According to r2SCAN, Lu2ZnO4 (space group Imm2, No. 44) has a calculated electronic band gap of 3.32 eV.
At the r2SCAN level, CaCuO2 (space group P4/mmm) (+3% biaxial strain in the (100) plane) (remark: doubtful) shows a minimum optical phonon frequency ω_min at the Γ point (imaginary modes negative) of 67.76 cm-1.
According to r2SCAN, BaAu11In (space group C2/m, No. 12) has a mean net atomic charge of Ba from Bader analysis of 1.41 e, a mean net atomic charge of Au from Bader analysis of -0.21 e and a mean net atomic charge of In from Bader analysis of 0.90 e.
When BN (hexagonal (h-BN), P63/mmc) is measured, the smallest direct gap is 6.45 eV (film, doped, 300 K, photocurrent excitation spectroscopy). According to evGW0@r2SCAN, h-boron nitride (space group P6_3/mmc, No. 194) (+3.6% uniaxial deformation along [1-100], cell otherwise fixed) has a calculated lowest direct bandgap of 6.391 eV.
According to r2SCAN+rVV10, glassy Si30.1Al10O29.4N30.6 (remark: a learned potential made the glass) has a harmonic specific heat at 500 K of 0.972 J/g·K and a harmonic specific heat at 600 K of 1.04 J/g·K.
At the r2SCAN+rVV10 shifted to the HSE06 gap level, C26H39Cl2N2O4Y (space group C2, No. 5) shows a long-wavelength index of refraction of 1.68, an electronic contribution to the dielectric constant of 2.82, a n(589 nm) of 1.71, a birefringence in the long-wavelength limit of 0.136, a birefringence (λ = 589 nm) of 0.158 and a reciprocal dispersive power of 30.
At the r2SCAN level, a neutral Ru vacancy in Sc3RuC4 (space group Immm, No. 71) (Ru-rich chemical potentials) shows an unrelaxed formation energy E_f of 2.69 eV and a change in net magnetisation of 0.0 Bohr magnetons.
At the r2SCAN+rVV10 shifted to the HSE06 gap level, Cs2RbSn2Br7 (space group I4/mmm, No. 139) shows a calculated absorption edge offset above E_g of 0.00 eV, an energy at which direct absorption first reaches 10 per micrometre of 2.05 eV, a coefficient of direct absorption for 589 nm light of 11 per μm and an ideal solar cell efficiency for a 0.5 μm thick absorber with direct absorption only of 33.4 %.
At the r2SCAN level, Hf6CoCu (space group I4/mmm, No. 139) (remark: metallic, and in good metals electrons carry most of the heat) shows a Pugh ratio (K/G) of 1.88, a speed of sound (longitudinal) of 3.98 km/s, a transverse acoustic velocity of 2.22 km/s, an average speed of sound of 2.47 km/s, a Debye temp. of 275 K and a glass limit of κ_lat of 0.65 W m⁻¹ K⁻¹.
According to r2SCAN, DyCr4Al8 (space group I4/mmm, No. 139) (remark: 4f levels left out) has a calculated electronic band gap of 0.00 eV.
According to r2SCAN, the (210) facet of ScPtP (space group Pnma, No. 62) (P-terminated, with Sc beneath) has a mean tensile surface stress (τ_11 + τ_22)/2 of 2.0 N/m.
According to r2SCAN, Ca3Al2Ge3 (space group Cmcm, No. 63) has an EFG V_zz (Al) of -0.78 ×10²¹ V/m², an Al-site field-gradient asymmetry parameter of 0.82, an absolute value of the nuclear quadrupole coupling constant of aluminum of 2.78 MHz and a position of the highest-frequency peak in the aluminum NQR spectrum of 0.757 MHz.
According to r2SCAN+rVV10, TaV2S6 (space group P-1) has a D(E_F) with spin-orbit interaction of 0.14 per eV per atom and an atomisation energy per atom including spin-orbit effects of 5.12 eV atom⁻¹.
At the r2SCAN level, Sc4AgAu3 (space group R-3m) shows a wavelength of the dip in reflectivity of 510 nm and a reflectivity at the dip of 27 %.
At the r2SCAN level, Mg3Pd4Al2 (space group P-3m1, No. 164) shows a PDOS(E_F) of palladium 4d orbitals per eV per atom of Pd of 0.23 and a PDOS(E_F) of aluminum 3p orbitals per eV per atom of Al of 0.59.
According to r2SCAN, the (100) surface of Co2Pt2Cu3 (space group C2/m) (10.2 Å film) has a net magnetic moment μ of 0.63 μB per atom.
According to r2SCAN+rVV10, La5Pt2N2 (space group Ima2, No. 46) has an intraband plasma frequency of 1.93 eV, an rms band velocity at the Fermi level of 2.31 ×10⁵ m/s, a ρλ of 33.9 ×10⁻¹⁶ Ω m², a lowest plasma frequency ω_p of 1.42 eV, a largest principal plasma frequency of 2.42 eV and a resistivity–mean free path product along the best axis of 23.0 ×10⁻¹⁶ Ω m².
According to r2SCAN+rVV10, Pm-3m YZn(110)/Im-3m Cr(110) has a work of separation per unit area of 3.32 J/m^2, a minimum interfacial distance of 2.61 angstrom and a junction contact potential of -1.05 eV.
According to HSE06, CdHg3Se2Te2 (space group Cmm2) (remark: doubtful: it includes the strain energy of another functional's geometry) has a ΔE_f of -0.37 eV atom⁻¹.
At the r2SCAN with spin–orbit coupling level, Ag2ZnGeS4 (space group Pmn2_1, No. 31) (remark: The undoped crystal's own electrons and holes change the coefficient by 10 μV/K or more up to 10¹⁸ per cm³ at 900 K, and the second set's often at heavier doping and lower temperature too. Those values hang on the gap, and on giving electrons and holes the same relaxation time. r2SCAN usually makes a gap too narrow. HSE06 gives these bands a gap of 1.89 eV) shows an intrinsic Seebeck coefficient at 900 K of -480 μV K⁻¹.
At the r2SCAN+rVV10 level, the (010) facet of CdBe2Se3 (space group Cmc2_1, No. 36) shows a surface energy γ of 0.56 J/m^2.
At the r2SCAN level, a neutral Cr vacancy in Cr3GeN (space group P-42_1m, No. 113) (Wyckoff position 4e at (0.21, 0.71, 0.43), Cr-rich limit) shows an unrelaxed formation energy E_f of 0.92 eV and a change in net magnetisation of 3.3 Bohr magnetons.
According to r2SCAN, Ca2Pd2Ge (space group Fdd2, No. 43) has an intraband plasma frequency of 1.85 eV, an rms band velocity at the Fermi level of 3.48 ×10⁵ m/s, a ρλ of 55.6 ×10⁻¹⁶ Ω m², a lowest plasma frequency ω_p of 1.02 eV, a largest principal plasma frequency of 2.34 eV and a resistivity–mean free path product along the best axis of 38.2 ×10⁻¹⁶ Ω m².
At the r2SCAN level, a neutral Bi vacancy in Bi6Cr2O15 (space group Ccc2, No. 37) (8d site (0.18, 0.43, 1), Bi-rich conditions) shows an unrelaxed formation energy E_f of 9.05 eV and a change in net magnetisation of 1 Bohr magnetons.
According to r2SCAN, SrCa2Pd7B2 (space group R-3m, No. 166) has an interband contribution to ε_2 at 3 eV of 8.6 and an interband contribution to ε_2 at 5 eV of 5.5.
At the HSE06 with spin–orbit coupling level, holes in Ca4AsPO (space group I4mm, No. 107) shows a peak τ-scaled power factor σS²/τ at room temperature under the constraint abs(S) ≥ 100 μV K⁻¹ of 6.1 ×10¹⁰ W/(m K² s).
At the r2SCAN level, MgSc6Se8 (space group Fm-3m, No. 225) shows a modulus of elasticity in shear of 50.1 GPa, a Young's modulus of elasticity of 124 GPa, a Poisson coefficient of 0.23, a calculated density of 4.77 g/cm^3, a K of 77.8 GPa and a Ranganathan–Ostoja-Starzewski anisotropy index of 0.59.
According to r2SCAN, Rb2Ti(PO4)2 (space group P-3) has a Pugh ratio (K/G) of 1.97, a speed of sound (longitudinal) of 4.89 km/s, a transverse acoustic velocity of 2.69 km/s, an average speed of sound of 3.00 km/s, a Debye temp. of 355 K and a glass limit of κ_lat of 0.90 W m⁻¹ K⁻¹.
According to r2SCAN+U+rVV10, CsAgMn2I8 (space group R-3, No. 148) has an Ag-site μ_spin magnitude (incl. SOC) of 0.16 Bohr magnetons, a Mn-site μ_spin magnitude (incl. SOC) of 4.39 Bohr magnetons and a total m_s (with SOC) of 8.20 μB per formula unit.
At the HSE06 level, Cu3TaSe3S (space group R3m, No. 160) shows a ΔE_f of -0.69 eV atom⁻¹.
According to HSE06, a random alloy of ZnSn0.625Ge0.375As2 (space group I-42d, No. 122) has a calculated SOC-corrected band gap of 0.76 eV and a calculated bandgap bowing coefficient b of 0.18 eV.
According to r2SCAN+rVV10, Pm-3m HoTl(111)/P2_12_12_1 Ag2GeO3(010) has a minimum interfacial distance of 2.05 angstrom and an interface dipole barrier of -1.82 eV.